DFT results

rev-vdW-DF2 predicts that a 2D sheet of arsenolamprite (arsenic) (3-layer) has a cleavage energy of 0.54 J/m^2. optB86b-vdW gives tetragonal PbSb2Sr (No. 123) a volumetric mass density of 7.50 g/cm³, a signed distance to the hull of all other phases (positive above) of 62 meV/atom and an electronic density of states at the Fermi level N(E_F) of 0.55 per eV per atom. HSEsol predicts that orthorhombic CuI3Rb2 (No. 62) has a calculated lowest direct bandgap of 3.54 eV, a calculated E_g (with SOC) of 3.35 eV, a volumetric mass density of 4.41 g/cm³ and a signed distance to the hull of all other phases (positive above) of 3 meV/atom. r²SCAN gives trigonal Cs2Pt (cesium platinide) (No. 164) a formation energy per atom of -0.01 eV/atom. GGA-PBEsol predicts that hexagonal NaNbO2 (No. 194) has a cell volume per atom of 11.0 Å3/atom. When it is measured, the volume is 11.01 Å³/atom (diffraction). r²SCAN predicts that BaPdAs2 (Cmcm) has a volumetric mass density of 6.92 g/cm³, a signed distance to the hull of all other phases (positive above) of -18 meV/atom, a crystal binding energy relative to isolated atoms of 3.89 eV/atom and an electronic density of states at the Fermi level N(E_F) of 0.30 per eV per atom. GGA-PBE gives rhombohedral Bi2O9Si3 (No. 146) a calculated bandgap energy of 4.19 eV. r²SCAN gives orthorhombic P3Rb2 (No. 69) a m*_DOS,e of 0.769 m0, an electron effective mass in the lightest direction of 0.34 m0, a largest principal value of the conduction-band effective mass tensor of 1.48 m0, an energy of the next band above the CBM at the same k-point, relative to the CBM of 0.49 eV, a hole density-of-states effective mass of 0.942 m0 and a minimum eigenvalue of the hole effective-mass tensor of 0.553 m0. GLLB-SC predicts that trigonal Al2AsGaP2 (No. 156) has a calculated bandgap energy of 2.42 eV. r²SCAN predicts that hexagonal Co3In2Sn (No. 191) has a volumetric mass density of 8.25 g/cm³, a signed distance to the hull of all other phases (positive above) of 38 meV/atom, a crystal binding energy relative to isolated atoms of 3.67 eV/atom and an electronic density of states at the Fermi level N(E_F) of 0.56 per eV per atom. r²SCAN gives tetragonal MoRuTi2 (No. 123) an elastic stiffness c13 of 128.6 GPa, an elastic stiffness c33 of 335.6 GPa, an elastic stiffness c44 of 70.85 GPa, a ħω_p (directional average) of 6.625 eV, an ab-plane unscreened plasma frequency of 6.844 eV and an intraband plasma energy for polarisation parallel to the c axis of 6.162 eV. r2SCAN+rVV10 gives trigonal AlLiS6Zr2 (No. 162) a net magnetic moment μ of 0.00 μB/atom. r2SCAN+U gives tetragonal Ba3FeO7Os (No. 107) a volumetric mass density of 7.27 g/cm³. r²SCAN predicts that rhombohedral ordered NaBr0.2Cl0.8 (No. 166) has a net magnetic moment μ of 0.00 μB/atom. r²SCAN gives monoclinic Li47N11Te7 (No. 8) a cell volume per atom of 12.7 Å3/atom. r2SCAN, for the best-conducting or the mean polarisation predicts that tetragonal Ni2Si2Zr (No. 139) (remark: above a zero of ε1 at 1.88 eV that is too damped to count) has a lowest plasmon excitation energy (polarization-averaged or polarized along the best-conducting direction) of 18.60 eV. GGA-PBE predicts that TiTaW2 (P4mm) has a formation energy per atom of 0.00 eV/atom. phonons alone in PBEsol, at 300 K predicts that tetragonal Al2HfZn (No. 123) has an electron mean free path at 300 K of 22.9 nm. a learned potential, quasi-harmonic to first order, on a structure that the potential relaxed and DFT didn't gives hexagonal B2MgNi2Ru (No. 180) a linear thermal expansion coefficient α_c at 300 K calculated with a machine learning interatomic potential of 2.5 ppm/K. r2SCAN+rVV10 gives triclinic Ag2C4HgN4 (No. 1) a calculated bandgap energy of 2.54 eV. DD-r2SCANH with spin-orbit coupling predicts that Cs2LaAcO4 (P-3m1) has a minimum direct energy gap less the fundamental gap with the dielectric-dependent hybrid DD-r²SCANH of 0.00 eV. r²SCAN gives cubic CoMnPtSi (No. 216) a volumetric mass density of 10.75 g/cm³, a crystal binding energy relative to isolated atoms of 5.09 eV/atom and an electronic density of states at the Fermi level N(E_F) of 0.152 per eV per atom. HSE gives orthorhombic CFO3Sc (No. 51) a cell volume per atom of 13.0 Å3/atom. GW (G₀W₀@PBE) predicts that trigonal AlHSiSr (No. 156) has a calculated bandgap energy of 0.98 eV. In experiments on it, the band gap is 0.63 eV (powder, optical absorption). GGA-PBE gives SnGe3Si8 (P1) (remark: doubtful: it includes the strain energy of another functional's geometry) an E_mix (ref. GeSi2 and SnSi2, both C2/m) of 9.007 meV/atom. r2SCAN+rVV10 predicts that trigonal BrGaP (No. 164) has a CBM effective mass of 0.24 m0. G₀W₀@r2SCAN (with r2SCAN's spin-orbit coupling added) predicts that tetragonal Cl4STl6 (No. 128) has a calculated direct QP gap (G₀W₀+SOC) of 2.54 eV and a calculated difference between the direct and fundamental band gaps (G0W0+SOC) of 0.00 eV. anisotropic Eliashberg theory in r2SCAN gives tetragonal NaPb4S5 (No. 87) a r2SCAN superconducting critical temperature from the anisotropic Eliashberg equations of 2.3 K. r²SCAN predicts that hexagonal Ga2Pd3Sr (No. 191) has a volumetric mass density of 8.19 g/cm³, a crystal binding energy relative to isolated atoms of 4.11 eV/atom and an electronic density of states at the Fermi level N(E_F) of 0.19 per eV per atom. r²SCAN predicts that tetragonal EuP2Ru2 (No. 139) has a volumetric mass density of 7.93 g/cm³, a crystal binding energy relative to isolated atoms of 5.38 eV/atom and an electronic density of states at the Fermi level N(E_F) of 0.43 per eV per atom. GGA-PBEsol gives tetragonal As2CaNi2 (No. 139) a formation energy per atom of -0.71 eV/atom. GGA-PBEsol gives tetragonal AlNiRhTi (No. 99) a K_0 of 188 GPa.